Crystal  Symmetry  System  Theory  Remark  Result  measured
ordered Hf₀.₅Zr₀.₅O₂  P2₁, #4  -  DFT-r2SCAN  -  largest linear electro-optic coefficient 7.80 pm/V; largest product of the cubed refractive index and the Pockels coefficient 81.3 pm/V; max. EO figure of merit n³r/ε_r (ε_r parallel to the field) 3.30 pm/V  -
YbGa2Se4  Cccm  -  r2SCAN+rVV10  -  ratio of bulk modulus to shear modulus 1.72; longitudinal wave speed c_L 3.52 km s⁻¹; S-wave velocity V_S 2.01 km s⁻¹; average sound speed v_avg 2.24 km s⁻¹; Debye characteristic temperature 230 K; amorphous limit of the lattice thermal conductivity 0.50 W/(m·K)  -
Ba₃NF₃  P2₁/m, #11  holes  HSE06+SOC  -  Seebeck coefficient (1e+18 cm⁻³ doping, 600 K) 778 μV K⁻¹; Seebeck coefficient (1e+19 cm⁻³ doping, 600 K) 579 μV K⁻¹; Seebeck coefficient (1e+20 cm⁻³ doping, 600 K) 381 μV K⁻¹; Seebeck coefficient (1e+21 cm⁻³ doping, 600 K) 182 μV K⁻¹  -
RbPdU₂S₄  Cmcm, #63  -  DFT-r2SCAN  -  energy above the convex hull 12 meV atom⁻¹; cohesive energy (E_coh) 5.06 eV/atom; density ρ 6.75 g/cm³; formation enthalpy with spin-orbit coupling -1.597 eV/atom  -
Ag₃RuI₂F₆  C2/m, #12  -  DFT-r2SCAN  -  m_e* 28.00 m_e  -
Ti₃TaNb₃C₇  R3m, #160  N-for-C substitution (N_C) (site 5 of 7), with 14.3% nitrogen  rev-vdW-DF2  -  electronic DOS in a window of about ±0.4 eV centered on the Fermi energy 0.334 states/eV per atom  -
Sc₃CuS(001) surface  Cmcm, #63  half a plane of ScCu termination above Sc  DFT-r2SCAN  -  workfunction 3.54 eV  -
Rb₃CaCu₂F₉  P3̄m1, #164  -  DFT-r2SCAN  -  volume per atom 14.7 Å³/atom  -
SnF₄  I4/mmm, #139  -  r2SCAN+rVV10  -  calculated direct gap E_g^dir 4.40 eV; calculated band gap with SOC 4.20 eV  -
BaSrSi4O4N4  P1  -  DFT-r2SCAN  signs depend on the cell's orientation  r53^ion -0.56 pm/V; r62^ion 0.52 pm/V; r21^ion 0.30 pm/V; r31^ion -0.27 pm/V; r51^ion 0.20 pm/V; r13^ion 0.17 pm/V  -
Ag2HgGeTeSSe2  P1  -  DFT-r2SCAN  -  highest Γ-point phonon frequency of the simulation cell 356.4 cm-1; mixing energy relative to Ag₂HgGeS₂Se₂ and Ag₂HgGeTe₂Se₂ in the C2 structure 6.924 meV atom⁻¹  -
hexagonal Pd₂Ge  P6̄2m, #189  -  vdW-DF-cx  -  magnetic moment per atom 0.00 μB/atom  -
CoSi(100) (P2₁3)/LaP(100) (Fm3̄m) interface  -  -  r2SCAN+rVV10  this method failed a lab check: work of separation  work of separation W_sep 2.56 J m⁻²  -
Ti₆CuZn₅  Cmmm, #65  -  DFT-r2SCAN  -  density of electronic states at ε_F 0.29 per eV per atom  -
In2GaAlSb2As2  Cm  2 + 2 superlattice  DFT-r2SCAN  -  density ρ 5.212 g/cm³; mean nearest-neighbour (NN) spacing 2.564 angstrom; a 14.37 angstrom; unit cell dimension b 4.328 angstrom; c lattice constant 7.492 angstrom; β angle of the conventional unit cell 100.2 degrees  -
dolomite CaMg(CO₃)₂  R3̄, #148  Mg vacancy defect (Vac_Mg), defect formation energy minimized over growth conditions  r2SCAN with HSE06 band edges  further charges may be stable  formation energy ΔE_f with the Fermi level at the center of the bandgap 0.43 eV  -
ordered Sn₀.₇₅Ge₀.₂₅S  R3, #146  -  HSEsol  -  magnetic moment per atom 0.00 μB/atom  -
Ho₂SiI₂  R3̄m, #166  -  r2SCAN+rVV10  -  volume per atom 31.6 Å³/atom  -
ordered Y₂In₀.₅Al₀.₅  P6̄m2, #187  in the Sc₄InAl lattice  DFT-HSE06  -  lowest zone-center optical phonon frequency (negative if imaginary) 75.15 cm-1  -
LaYCu₂O₂S₂  P4mm, #99  -  DFT-r2SCAN  -  band-gap shift per unit pressure 48.2 meV/GPa; calculated change in band gap per unit volumetric strain -4.45 eV; calculated slope of the minimum direct gap vs. ln(V/V_0) -4.45 eV; bulk modulus under hydrostatic loading 92.5 GPa  -
delafossite CuFeO₂  -  -  r2SCAN+U  -  μ_0M_s 0.00 T; energetic preference for ferromagnetism over the lowest-lying alternative ordering -10 meV per magnetic atom  saturation moment per atom 1.25 μB (delafossite, rhombohedral, powder, in a saturating field, 8 K, pulsed-field magnetization)
ZrGeO₄  P4/nbm, #125  -1% biaxial strain parallel to (001)  DFT-r2SCAN  -  total energy per atom referenced to zero strain 2.989 meV atom⁻¹; average in-plane stress (σ_xx + σ_yy)/2 (tensile > 0) -4.695 GPa  -
Tl3AgTe2  P21/c  -  DFT-HSE06  -  calculated E_gap 0.90 eV  -
Ir₄Pt₄BeSi₃  P4̄3m, #215  -  DFT-r2SCAN  -  dω/dP of the highest-frequency Γ-point mode 3.93 cm⁻¹ per GPa; Grüneisen parameter γ of the highest Γ-point mode 2.10; dω/dP of the highest Raman-active mode 3.93 cm⁻¹ per GPa; γ_min for Γ-point modes with ω > 50 cm⁻¹ 0.68; bulk modulus under hydrostatic pressure 248 GPa; highest zone-centre vibrational wavenumber excluding the longitudinal-optical (LO) shift 465 cm-1  -